Compound	Space group	Case	Theory	Remark	Result	measured
InGa3Al4P8	R3m	-	PET-OMat-S (machine-learned potential)	-	VRH shear modulus G 45.07 GPa; VRH-averaged elastic modulus E 112.9 GPa; elastic stiffness coefficient c$_{11}$ 143.1 GPa; elastic stiffness coefficient c$_{12}$ 46.26 GPa; elastic stiffness coefficient c$_{13}$ 37.57 GPa; elastic stiffness coefficient c$_{33}$ 156.8 GPa	-
cubic CsO$_{4}$I	F$\bar{4}$3m	-	LDA	-	VRH shear modulus G 9.71 GPa; VRH-averaged elastic modulus E 25.54 GPa; elastic stiffness coefficient c$_{11}$ 37.86 GPa; elastic stiffness coefficient c$_{12}$ 15.60 GPa; elastic stiffness coefficient c$_{44}$ 8.86 GPa	-
rhombohedral Cd$_{6}$BeS$_{7}$	R3m	-	PET-MAD-S 1.6 (machine-learned potential)	-	VRH shear modulus G 12.80 GPa; VRH-averaged elastic modulus E 35.93 GPa; elastic stiffness coefficient c$_{11}$ 74.19 GPa; elastic stiffness coefficient c$_{12}$ 55.84 GPa; elastic stiffness coefficient c$_{13}$ 46.11 GPa; elastic stiffness coefficient c$_{33}$ 116.5 GPa	-
monoclinic In$_{2}$IBr	C2/m	-	PET-OMAD-S+D3(BJ) (machine-learned potential)	-	VRH shear modulus G 6.94 GPa; VRH-averaged elastic modulus E 18.98 GPa; VRH Poisson's ratio 0.367	-
trigonal LaLuCN$_{2}$O$_{2}$	P3m1	-	SevenNet-l3i5 (machine-learned potential)	-	VRH shear modulus G 27.96 GPa; VRH-averaged elastic modulus E 77.51 GPa; elastic stiffness coefficient c$_{11}$ 153.4 GPa; elastic stiffness coefficient c$_{12}$ 83.80 GPa; elastic stiffness coefficient c$_{13}$ 86.92 GPa; elastic stiffness coefficient c$_{33}$ 211.4 GPa	-
monoclinic diphosphorus pentaselenide (P$_{2}$Se$_{5}$)	C2/m	-	rev-vdW-DF2	-	VRH shear modulus G 20.60 GPa; VRH-averaged elastic modulus E 49.89 GPa; VRH Poisson's ratio 0.211	-
trigonal Sr$_{5}$PbTe$_{6}$	P$\bar{3}$1m	-	r2SCAN	-	VRH shear modulus G 20.74 GPa; VRH-averaged elastic modulus E 52.08 GPa; elastic stiffness coefficient c$_{11}$ 56.43 GPa; elastic stiffness coefficient c$_{12}$ 25.15 GPa; elastic stiffness coefficient c$_{13}$ 21.47 GPa	-
cubic RbKNaCuF$_{6}$	F$\bar{4}$3m	-	SevenNet-l3i5 (machine-learned potential)	-	VRH shear modulus G 22.70 GPa; VRH-averaged elastic modulus E 58.12 GPa; highest zone-center phonon frequency of the computed cell 501.7 1/cm; mixing energy relative to K$_{2}$NaCuF$_{6}$ and Rb$_{2}$NaCuF$_{6}$ in the Fm$\bar{3}$m structure 0.995 meV/atom; VRH Poisson's ratio 0.280; isotropic aggregate V$_{P}$ 4.549 km s⁻¹	-
trigonal IrTeI	P3m1	-	PET-MAD-S 1.6+D3(BJ) (machine-learned potential)	-	VRH shear modulus G 17.93 GPa; VRH-averaged elastic modulus E 45.50 GPa; elastic stiffness coefficient c$_{11}$ 98.25 GPa; elastic stiffness coefficient c$_{12}$ 25.70 GPa; elastic stiffness coefficient c$_{13}$ 22.44 GPa; elastic stiffness coefficient c$_{33}$ 25.52 GPa	-
rhombohedral HgAsP	R3m	-	MACE-MPA-0 (machine-learned potential)	-	VRH shear modulus G 10.12 GPa; VRH-averaged elastic modulus E 26.21 GPa; elastic stiffness coefficient c$_{11}$ 77.69 GPa; elastic stiffness coefficient c$_{12}$ 30.86 GPa; elastic stiffness coefficient c$_{13}$ 10.40 GPa; elastic stiffness coefficient c$_{33}$ 12.58 GPa	-
orthorhombic hafnium(IV) silicate (HfSiO$_{4}$)	Cmmm	-	PET-OMat-S (machine-learned potential)	-	VRH shear modulus G 130.8 GPa; VRH-averaged elastic modulus E 332.1 GPa; VRH Poisson's ratio 0.270; isotropic aggregate V$_{P}$ 7.566 km s⁻¹; transverse elastic wave velocity in the polycrystal 4.250 km s⁻¹; elastic Debye temperature θ$_{D}$ 646.2 K	HfSiO4 (I41/amd): Young's modulus = 297 GPa (powder, nanoindentation)
tetragonal Ti$_{2}$Pd$_{2}$AlSb	I$\bar{4}$2d	-	MACE-MPA-0 (machine-learned potential)	-	VRH shear modulus G 36.51 GPa; VRH-averaged elastic modulus E 98.10 GPa; elastic stiffness coefficient c$_{11}$ 142.3 GPa; elastic stiffness coefficient c$_{12}$ 87.81 GPa; elastic stiffness coefficient c$_{13}$ 83.67 GPa; elastic stiffness coefficient c$_{33}$ 145.9 GPa	-
rhombohedral ZnHg$_{4}$S$_{2}$Te$_{3}$	R3m	-	Stillinger-Weber (force field)	-	VRH shear modulus G 16.91 GPa; VRH-averaged elastic modulus E 45.70 GPa; elastic stiffness coefficient c$_{11}$ 71.36 GPa; elastic stiffness coefficient c$_{12}$ 38.72 GPa; elastic stiffness coefficient c$_{13}$ 38.99 GPa; elastic stiffness coefficient c$_{33}$ 85.26 GPa	-
orthorhombic SnGeO$_{3}$	Cmcm	-	MACE-MPA-0 (machine-learned potential)	-	VRH shear modulus G 21.86 GPa; VRH-averaged elastic modulus E 55.68 GPa; VRH Poisson's ratio 0.273; isotropic aggregate V$_{P}$ 3.578 km s⁻¹; transverse elastic wave velocity in the polycrystal 1.998 km s⁻¹; elastic Debye temperature θ$_{D}$ 271.5 K	-
tetragonal Ga$_{4}$As$_{3}$Sb	P$\bar{4}$m2	-	r2SCAN	-	VRH shear modulus G 42.82 GPa; VRH-averaged elastic modulus E 105.8 GPa; elastic stiffness coefficient c$_{11}$ 131.1 GPa; elastic stiffness coefficient c$_{12}$ 21.28 GPa; elastic stiffness coefficient c$_{13}$ 46.51 GPa	-
tetragonal CuTlSe$_{2}$	P$\bar{4}$m2	-	PBEsol	-	VRH shear modulus G 18.37 GPa; VRH-averaged elastic modulus E 49.66 GPa; elastic stiffness coefficient c$_{11}$ 85.31 GPa; elastic stiffness coefficient c$_{12}$ 33.72 GPa; elastic stiffness coefficient c$_{13}$ 48.54 GPa; elastic stiffness coefficient c$_{33}$ 69.52 GPa	-
orthorhombic ScZnGaO$_{4}$	Imma	-	PET-OMat-S (machine-learned potential)	-	VRH shear modulus G 71.20 GPa; VRH-averaged elastic modulus E 185.0 GPa; VRH Poisson's ratio 0.299; isotropic aggregate V$_{P}$ 7.037 km s⁻¹; transverse elastic wave velocity in the polycrystal 3.769 km s⁻¹; elastic Debye temperature θ$_{D}$ 554.4 K	-
monoclinic Ba$_{2}$Mg$_{2}$BiSbH$_{2}$	P2$_{1}$/m	(2,2) superlattice	PET-OMat-S (machine-learned potential)	-	VRH shear modulus G 18.82 GPa; VRH-averaged elastic modulus E 45.97 GPa; VRH Poisson's ratio 0.221; isotropic aggregate V$_{P}$ 3.201 km s⁻¹; transverse elastic wave velocity in the polycrystal 1.915 km s⁻¹; elastic Debye temperature θ$_{D}$ 211.5 K	-
orthorhombic Ti$_{2}$PtAl$_{3}$	Cmmm	-	EAM (force field)	doubtful: it relaxed to a cell whose proportions differ from the given one's by over 8%	VRH shear modulus G 29.80 GPa; VRH-averaged elastic modulus E 81.88 GPa; VRH Poisson's ratio 0.374; isotropic aggregate V$_{P}$ 4.867 km s⁻¹; transverse elastic wave velocity in the polycrystal 2.185 km s⁻¹; elastic Debye temperature θ$_{D}$ 288.3 K	-
Ag4CuAuV2Te8	I-4m2	-	PET-OMat-S (machine-learned potential)	-	VRH shear modulus G 7.25 GPa; VRH-averaged elastic modulus E 19.50 GPa; highest zone-center phonon frequency of the computed cell 264.5 1/cm; mixing energy relative to Ag$_{2}$CuVTe$_{4}$ and Ag$_{2}$AuVTe$_{4}$ in the P$\bar{4}$2m structure 1.606 meV/atom; VRH Poisson's ratio 0.344; isotropic aggregate V$_{P}$ 2.289 km s⁻¹	-
cubic Sc$_{4}$Se$_{3}$S	Pm$\bar{3}$m	-	LDA	-	VRH shear modulus G 52.73 GPa; VRH-averaged elastic modulus E 135.2 GPa; elastic stiffness coefficient c$_{11}$ 248.3 GPa; elastic stiffness coefficient c$_{12}$ 30.92 GPa; elastic stiffness coefficient c$_{44}$ 30.99 GPa; VRH Poisson's ratio 0.282	-
orthorhombic Ti$_{3}$Fe$_{5}$RuSi$_{3}$	Imm2	-	PET-OMat-S+D3(BJ) (machine-learned potential)	-	VRH shear modulus G 153.8 GPa; VRH-averaged elastic modulus E 382.4 GPa; VRH Poisson's ratio 0.244; isotropic aggregate V$_{P}$ 7.865 km s⁻¹; transverse elastic wave velocity in the polycrystal 4.579 km s⁻¹; elastic Debye temperature θ$_{D}$ 670.5 K	-
hcp calcium metal	-	-	PET-OMAD-S (machine-learned potential)	-	VRH shear modulus G 7.96 GPa; VRH-averaged elastic modulus E 20.78 GPa; elastic stiffness coefficient c$_{11}$ 28.63 GPa; elastic stiffness coefficient c$_{12}$ 16.16 GPa; elastic stiffness coefficient c$_{13}$ 8.46 GPa; elastic stiffness coefficient c$_{33}$ 37.51 GPa	Ca (fcc, Fm-3m): shear modulus = 7.5 GPa, Young's modulus = 19.6 GPa (300 K, annealed)
La2C2N4ClF	Pm	-	PET-MAD-S 1.6 (machine-learned potential)	-	VRH shear modulus G 32.58 GPa; VRH-averaged elastic modulus E 85.44 GPa; highest zone-center phonon frequency of the computed cell 2013 1/cm; VRH Poisson's ratio 0.311; isotropic aggregate V$_{P}$ 5.158 km s⁻¹; transverse elastic wave velocity in the polycrystal 2.700 km s⁻¹	-